Computed values

r2SCAN+U predicts that TiSnO3 (R-3) has a theoretical density of 4.41 g/cm³ and an energy relative to competing phases of 13 meV/atom.
DFT (PBEsol) gives orthorhombic Ni3TiP2 (Pmn2_1) a volume of 12 A^3/atom.
r2SCAN+rVV10 gives cubic KRb2SbCl6 (Fm-3m) a magnetization M of 0.0 μB per atom.
DFT (PBEsol) gives K2Cd2SnP (P4mm) a line resistivity at 8 nm linewidth and 300 K (square cross-section) of 27.5 μΩ·cm.
r2SCAN meta-GGA gives KLa2CuSeS3 (Cmcm) a theoretical density of 4.31 g/cm³, an energy relative to competing phases of 3 meV/atom and an E_coh of 4.92 eV/atom.
r2SCAN meta-GGA predicts that tetragonal PdS (P4_2/mmc) has a volume of 19 A^3/atom. In the lab, PdS (P42/m) shows a volume of 17.07 Å³/atom (diffraction).
r2SCAN meta-GGA gives sederholmite (NiSe) a phonon-limited basal-plane resistivity at 300 K of 38.59 μΩ·cm, a ρph(300 K) along c of 22.41 μΩ·cm, an electron-phonon interaction constant lambda of 0.798 and an electron mean free path at 300 K of 3.806 nm.
DFT (PBEsol) predicts that marcasite FeS2 (+1.5% [001] uniaxial strain) has a cell length a of 4.346 Å, a b-axis lattice constant of 5.332 Å, a c lattice constant of 3.397 Å, a theoretical density of 5.062 g/cm³, a ⟨dNN⟩ of 2.194 Å and a minimum first-shell distance around Fe of 2.194 Å. Experimentally, FeS2 (Pnnm) has a = 4.445, b = 5.425, c = 3.386 Å (diffraction, on the paper's own axes). Experimentally, unstrained FeS2 (marcasite, Pnnm) has a density of 4.887 g/cm³ (printed as specific gravity).
rev-vdW-DF2 predicts that tetragonal Ag2SrGe2 (I4/mmm) has a volume of 22 A^3/atom. In experiments on it, the volume is 21.49 Å³/atom (diffraction).
r2SCAN+rVV10 predicts that orthorhombic ZrUO4Cl2 (Amm2) has a magnetization M of 0.0 μB per atom.
DFT (PBE) predicts that sillimanite (Al2SiO5) (+3% biaxial strain in (100), no Poisson relaxation) has a calculated electronic band gap of 4.5 eV. In experiments on unstrained Al2SiO5 (Pnma), the band gap is 9.1 eV (single crystal, XPS valence edge plus core-level electron energy loss onset).
r2SCAN meta-GGA gives hexagonal TiCaO3 (P6_3/mmc) a theoretical density of 3.77 g/cm³, an energy relative to competing phases of 204 meV/atom and an E_coh of 6.30 eV/atom. In experiments on TiCaO3 (orthorhombic perovskite, Pnma), the density is 4.03 g/cm³.
r2SCAN+U predicts that Cs3NiO2(O2) (P-1) has a volume of 23 A^3/atom.
DFT (PBEsol) predicts that wurtzite SiGe ((0001)-plane biaxial strain: -2.4%) (remark: doubtful: the gap is so narrow that the bands may be inverted) has a mh* (harmonic average over directions) of 0.188 m_0.
MACE-MPA-0+D3(BJ) (machine-learned potential) predicts that tetragonal Zr2Hf4SiGeO16 (P-4m2) has a lowest zone-center optical phonon frequency (negative if imaginary) of -70.81 cm^-1.
G0W0@r2SCAN gives monoclinic Ge2P2S6 (Pc) (start: r²SCAN) a minimum over k of Ec(k) − Ev(k) in r2SCAN-based G0W0 of 3.35 eV and a ΔEg (direct minus fundamental, G0W0 from r²SCAN) of 0.07 eV.
r2SCAN+rVV10 gives MoSe2O7 (P1) a ΔEf of -1.2 eV/atom.
r2SCAN, from the optical spectrum predicts that HfTe3 (Pmmn) has a plasma frequency ωp of the free electrons of 4.14 eV.
rev-vdW-DF2 gives a sheet of 3R-MoS2 (R3m) (1 layer) (remark: doubtful) a mh* (harmonic average over directions) of 0.570 m_0.
r2SCAN+rVV10 predicts that Ba3Al2Si2H4 (R-3m) has a calculated minimum direct energy gap of 0.60 eV.
HSE06 hybrid DFT gives triclinic NaNO (P-1) a calculated minimum direct energy gap of 3.84 eV.
r2SCAN with spin-orbit coupling predicts that orthorhombic MgBaSi (Pnma) has an E_inv (r2SCAN, negative for inverted bands) of 0.71 eV.
r2SCAN meta-GGA predicts that orthorhombic ReMo2V (Immm) has a magnetization M of 0.0 μB per atom.
r2SCAN meta-GGA predicts that zinc-blende AgI (remark: without LO-TO splitting) has an ω_max(Γ) of 96 cm^-1. As measured, AgI (P63mc) has a highest zone-centre phonon of 112 cm⁻¹ (nanostructure, Raman scattering).
HSE06 hybrid DFT predicts that Sr7ClF13 (P-6) has a calculated electronic band gap of 7.9 eV.
DFT (PBEsol) predicts that trigonal Hf2N2S (P-3m1) (12 GPa) (remark: without LO-TO splitting) has an ω_max(Γ) of 675 cm^-1.
MACE-MPA-0 (machine-learned potential) predicts that trigonal AlCrTiC (P-3m1) has a bulk modulus of 184 GPa.
r2SCAN meta-GGA predicts that trigonal Ru2H (P-31m) has a theoretical density of 11.56 g/cm³, an energy relative to competing phases of 109 meV/atom, an E_coh of 4.87 eV/atom and a density of states at the Fermi energy of 0.63 per eV per atom.
r2SCAN meta-GGA gives rhombohedral Li2HfC3N6 (R-3c) a magnetization M of 0.0 μB per atom.
r2SCAN+rVV10 gives hexagonal NeMoI3 (P-6) a theoretical density of 4.66 g/cm³, an energy relative to competing phases of 44 meV/atom and an E_coh of 2.34 eV/atom.
r2SCAN meta-GGA gives cubic OsMn (Pm-3m) a theoretical density of 15.13 g/cm³, an E_coh of 5.73 eV/atom and a density of states at the Fermi energy of 0.44 per eV per atom.
DFT (PBEsol) gives tetragonal NbWSi4 (P4/mmm) (remark: without LO-TO splitting) an ω_max(Γ) of 408 cm^-1.